Calculated properties

- Ba<sub>3</sub>HgN<sub>2</sub>O in P4/mmm: DFT-r2SCAN (remark: without LO-TO splitting) highest-frequency Γ mode without LO–TO splitting 573 cm⁻¹
- ordered Zn<sub>0.5</sub>Hg<sub>0.5</sub>Se<sub>0.25</sub>Te<sub>0.75</sub> in P3m1: Stillinger-Weber (force field) (remark: without LO-TO splitting) highest-frequency Γ mode without LO–TO splitting 272 cm⁻¹
- Ta<sub>2</sub>PtPd in Cmmm, ε<sub>biax</sub> = +1.5% in the (001) plane, all other strains zero: HSEsol (remark: without LO-TO splitting) highest-frequency Γ mode without LO–TO splitting 197 cm⁻¹
- AlNbO4 in F-43m: DFT-HSE06 (remark: without LO-TO splitting) highest-frequency Γ mode without LO–TO splitting 1059 cm⁻¹
- Mg2PbSe2Te in Cmc21: PET-MAD-S 1.6 (machine-learned potential) (remark: doubtful: it relaxed to a cell whose proportions differ from the given one's by over 8%; without LO-TO splitting) highest-frequency Γ mode without LO–TO splitting 297 cm⁻¹
- Cu2Hg3Ga2S2Cl6 in P-1: HSEsol (remark: without LO-TO splitting) highest-frequency Γ mode without LO–TO splitting 418 cm⁻¹
- ZnAl<sub>4</sub>Sb<sub>4</sub>Te in R3m: PET-OMAD-S (machine-learned potential) (remark: without LO-TO splitting) highest-frequency Γ mode without LO–TO splitting 329 cm⁻¹
- GaAlPAs in R3m, -1% uniaxial strain along [0001]: DFT-PBEsol (remark: without LO-TO splitting) highest-frequency Γ mode without LO–TO splitting 430 cm⁻¹
- CdMg<sub>5</sub>SSe<sub>5</sub> in P3m1: DFT-PBEsol (remark: without LO-TO splitting) highest-frequency Γ mode without LO–TO splitting 362 cm⁻¹
- Nb8Ni in I4/mmm: DFT-PBEsol (remark: without LO-TO splitting) highest-frequency Γ mode without LO–TO splitting 217 cm⁻¹
- inverse spinel NiFe<sub>2</sub>O<sub>4</sub> in Imma: HSEsol (remark: without LO-TO splitting) highest-frequency Γ mode without LO–TO splitting 731 cm⁻¹; vs experimental value: NiFe2O4 (alloy, Fd-3m): highest zone-centre phonon = 705 cm⁻¹ (295 K, polarized Raman)
- NaCd<sub>2</sub>InS<sub>4</sub> in I-42m: DFT-PBEsol (remark: without LO-TO splitting) highest-frequency Γ mode without LO–TO splitting 311 cm⁻¹
- K2CaH3F in Immm, -0.5% biaxial strain in the (001) plane: DFT-HSE06 (remark: without LO-TO splitting) highest-frequency Γ mode without LO–TO splitting 1275 cm⁻¹
- Cu2GeCl6 in R-3, on the lattice of Cu2SnCl6: rVV10 (remark: without LO-TO splitting) highest-frequency Γ mode without LO–TO splitting 267 cm⁻¹
- YNiB<sub>2</sub> in Amm2, under 6 GPa pressure: DFT-PBEsol (remark: without LO-TO splitting) highest-frequency Γ mode without LO–TO splitting 1040 cm⁻¹
- Hf<sub>4</sub>InC<sub>2</sub>As in P-6m2: PET-MAD-S 1.6 (machine-learned potential) (remark: without LO-TO splitting) highest-frequency Γ mode without LO–TO splitting 551 cm⁻¹
- HfZn<sub>3</sub> in Pm-3m: HISS (remark: without LO-TO splitting) highest-frequency Γ mode without LO–TO splitting 195 cm⁻¹
- L12 Mn3Ge in Pm-3m: DFT-HSE06 (remark: doubtful; without LO-TO splitting) highest-frequency Γ mode without LO–TO splitting 225 cm⁻¹
- TiRu<sub>2</sub>MoN<sub>4</sub> in P3m1: DFT-r2SCAN (remark: without LO-TO splitting) highest-frequency Γ mode without LO–TO splitting 628 cm⁻¹
- TlHgCl<sub>3</sub> in Pnma: r2SCAN+rVV10 (remark: without LO-TO splitting) highest-frequency Γ mode without LO–TO splitting 285 cm⁻¹
- CaGe<sub>2</sub>O<sub>5</sub> in Pbam: DFT-r2SCAN (remark: without LO-TO splitting) highest-frequency Γ mode without LO–TO splitting 793 cm⁻¹
- MoP<sub>2</sub> in Cmc2<sub>1</sub>, ε<sub>biax</sub> = +2% in the (100) plane, all other strains zero: PET-MAD-S 1.6 (machine-learned potential) (remark: without LO-TO splitting) highest-frequency Γ mode without LO–TO splitting 458 cm⁻¹
- ZrTaAg<sub>8</sub> in C2/m: EAM (force field) (remark: without LO-TO splitting) highest-frequency Γ mode without LO–TO splitting 199 cm⁻¹
- MgNi2Ga in P4/mmm, on the lattice of MgPd2Ga: SevenNet-l3i5 (machine-learned potential) (remark: without LO-TO splitting) highest-frequency Γ mode without LO–TO splitting 234 cm⁻¹
- Sn3PtS8 in R-3m: MACE-MPA-0+D3(BJ) (machine-learned potential) (remark: without LO-TO splitting) highest-frequency Γ mode without LO–TO splitting 334 cm⁻¹
- ZrCo<sub>3</sub>B<sub>2</sub> in P6/mmm: DFT-r2SCAN (remark: has imaginary modes; without LO-TO splitting) highest-frequency Γ mode without LO–TO splitting 660 cm⁻¹
- NH6PO4 in I-42d: DFT-r2SCAN (remark: has imaginary modes; without LO-TO splitting) highest-frequency Γ mode without LO–TO splitting 3295 cm⁻¹
- MoSbAs in Cmc2<sub>1</sub>: DFT-PBEsol (remark: without LO-TO splitting) highest-frequency Γ mode without LO–TO splitting 259 cm⁻¹
- CaSiTeO6 in P-6c2: DFT-PBEsol (remark: without LO-TO splitting) highest-frequency Γ mode without LO–TO splitting 801 cm⁻¹
- Ti<sub>4</sub>PtZn in Cmmm: DFT-PBEsol (remark: without LO-TO splitting) highest-frequency Γ mode without LO–TO splitting 314 cm⁻¹
- CdSn3Te4 in P4/mmm: MACE-MPA-0 (machine-learned potential) (remark: without LO-TO splitting) highest-frequency Γ mode without LO–TO splitting 109 cm⁻¹
- cubic ZrO2 in Fm-3m: DFT-PBE (remark: without LO-TO splitting) highest-frequency Γ mode without LO–TO splitting 549 cm⁻¹; vs experimental value: ZrO2 (monoclinic, P21/c): highest zone-centre phonon = 757 cm⁻¹ (highest Raman-active mode, Raman spectroscopy)